Simulation summary

At the GGA-PBE level, AuCu3-type Pt3Y shows a volume of 18 Å^3/atom. In experiments on Pt3Y (Pm-3m), the volume is 16.84 Å³/atom (diffraction).
At the HSE level, N on O's site in GeNb2O6 (space group Cc) (site 4a at 0.06 0.08 0.29) shows an ε(+/0) − E_v of 0.71 eV, an E_c − ε(+/0) of 1.98 eV, an ε(0/−) − E_v of 0.94 eV and an E_c − ε(0/−) of 1.75 eV.
According to r²SCAN, GeSi7 (space group P-43m) has a first moment of the normalized germanium partial phonon density of states of 192 cm-1 and a first moment of the normalized silicon partial phonon density of states of 337 cm-1.
At the r²SCAN level, La2Y3S4 (space group C2/m) shows a spectral extent of optical hyperbolicity of 0.00 eV and an interband ε_2 averaged over 800–2500 nm of 28.